Simulation summary

Within GGA-PBEsol, InZr₂N [P6₃/mmc] (+0.75% biaxial strain in the (0001) plane) is found to have a volume of 17.2 Å³/atom.
Experiment gives unstrained AuNb3 (Pm-3n) a volume of 17.66 Å³/atom (diffraction). Within BEEF-vdW, A15 AuNb₃ (-1.2% biaxial strain in the (001) plane) is found to have a volume of 17.8 Å³/atom.
Experimentally, HfPd3 (P63/mmc) has a volume of 15.57 Å³/atom (diffraction). Within r2SCAN+D4, D024 HfPd3 [P63/mmc] is found to have a volume of 15.7 Å³/atom.
Within r²SCAN, La8Co2In3 [Pmn21] is found to have a volume of 29.4 Å³/atom.
InNbFe₂ [Fm3̄m] was studied in r2SCAN+rVV10, where its volume equals 15.1 Å³/atom.
Within r²SCAN, RuZrY [P6̄2m] is found to have a volume of 21.9 Å³/atom.
Sn₃Pd₇Mn₂ [I4/mmm] was studied in r²SCAN, where its volume equals 16.2 Å³/atom.
Pa₄Li₃RbO₁₂ [Im3̄] was studied in r²SCAN, where its volume equals 13.9 Å³/atom.
C15 LuFe2 [Fd-3m] was studied in r²SCAN, where its volume equals 15.6 Å³/atom.
Within r²SCAN, NiCo₂Fe₃Mn₆ [Cm] (Cm order with 33% unlike pairs) is found to have a volume of 10.1 Å³/atom.
Within r²SCAN, MgSrSi₂ [Pnma] is found to have a volume of 22.8 Å³/atom.
Within HSE, CaSrRa₂Br₈ [C2/m] is found to have a volume of 36.6 Å³/atom.
V₂Ti₂C₃ [C2/m] (-0.75% biaxial strain in the (001) plane) was studied in PET-MAD-S 1.6 (machine-learned potential), where its volume equals 10.7 Å³/atom.
HgRh₄Y₃ [R3̄m] was studied in r²SCAN, where its volume equals 18.9 Å³/atom.
KPu2Cl7 [Cmmm] was studied in r2SCAN+rVV10, where its volume equals 32.0 Å³/atom.
Within r2SCAN+rVV10, YCeH₂Br₄ [P6̄m2] is found to have a volume of 23.3 Å³/atom.